v2-sregTM run on As2 S1 Te2, nanosheet, 180°-twisted bilayer, Te-on-S stacking finished: ionization potential (IP) = 4.87 eV
r2SCAN run on Sc2 Se3(010) slab (space group Fddd), top layer Sc2 Se3, then Sc2 Se3, from the bulk band edges finished: surface ionization potential (IP) = 5.49 eV
HSE06 run on Ca1 O6 Pb2 U1(010) slab (space group P21/c), top layer O, then O, from the bulk band edges finished: surface ionization potential (IP) = 6.38 eV
r2SCAN run on C1 La2 O5(31-2) slab (space group C2/c) finished: surface ionization potential (IP) = 5.50 eV
r2SCAN+rVV10 run on Ag1 Ba1 La1 Te3(130) slab (space group Cmcm), top layer Ag, then BaTe, from the bulk band edges finished: surface ionization potential (IP) = 4.40 eV
HSE06 run on Ag1 Br6 K2 Ni1(10-10) slab (space group R-3), 6.3 Å thick film (remark: doubtful) finished: surface ionization potential (IP) = 6.89 eV
HSE06 run on chalcopyrite CdGeP2 (space group I-42d), (101) surface, ending in half a plane of P over Cd, from the bulk band edges finished: surface ionization potential (IP) = 5.04 eV
HSE06 run on Cu2 Ga2 S3 Se1(20-1) slab (space group C2), top layer Cu, then S, from the bulk band edges finished: surface ionization potential (IP) = 5.79 eV
r2SCAN+rVV10 run on Al2 Se2 Te1(010) slab (space group Cc) finished: surface ionization potential (IP) = 5.80 eV
r2SCAN run on Ag2GaAlS4 (space group I-4), (102) surface, ending in S over Ag2GaAlS2, from the bulk band edges finished: surface ionization potential (IP) = 6.25 eV
HSE06 run on CuAu-ordered GaAlAs2 (space group P-4m2), (112) surface, ending in GaAlAs2 over GaAlAs2, from the bulk band edges finished: surface ionization potential (IP) = 5.56 eV
r2SCAN+rVV10 run on SnI2 (space group C2/m), (001) surface, ending in I over Sn, from the bulk band edges finished: surface ionization potential (IP) = 5.63 eV [experiment: SnI2 (C2/m): surface ionisation energy 5.64 eV (film, UPS)]
r2SCAN run on P2 S6 Sr2(010) slab (space group P21/c), top layer S, then S, from the bulk band edges finished: surface ionization potential (IP) = 6.43 eV
r2SCAN+U run on Mn1 Ni1 O6 Sc2(111) slab (space group P21/c), top layer 3 O, then 2 O, from the bulk band edges finished: surface ionization potential (IP) = 6.73 eV
r2SCAN run on Ba2CaWO6 (space group C2/m), (010) surface, 11.8 Å film finished: surface ionization potential (IP) = 5.34 eV
r2SCAN run on Ba1 Ca2 P2(10-11) slab (space group P-3m1) finished: surface ionization potential (IP) = 3.34 eV
HSE06 run on K6 O1 S6 Si2(11-1) slab (space group P21/c), top layer a half layer of K, then K, a half layer of K and S, from the bulk band edges finished: surface ionization potential (IP) = 4.26 eV
r2SCAN run on SrCaYRuO6 (space group Pc), (010) surface, ending in O over O and Sr, from the bulk band edges finished: surface ionization potential (IP) = 5.39 eV
r2SCAN run on Li2ZnSi (space group P63/mmc), (0001) surface, 4.1 Å film finished: surface ionization potential (IP) = 1.89 eV
r2SCAN run on O4 Si1 Sr2(001) slab (space group Fddd), top layer 2 O, then Sr2Si, from the bulk band edges finished: surface ionization potential (IP) = 6.37 eV
r2SCAN run on Heusler Ru2TiSn (space group Fm-3m), (111) surface, ending in half a plane of Ti over Ru, from the bulk band edges finished: surface ionization potential (IP) = 2.90 eV
HLE16 run on O2 Sn1 Zn1(001) slab (space group P-1), 4.4 Å thick film finished: surface ionization potential (IP) = 6.60 eV
HSE06 run on Hf1 Ni4 Sb4 Ti2(001) slab (space group I-42m), top layer a half layer of Ni, then Sb, from the bulk band edges finished: surface ionization potential (IP) = 4.54 eV
PBEsol run on Bi2 S1 Sb2 Te5, nanosheet finished: ionization potential (IP) = 5.07 eV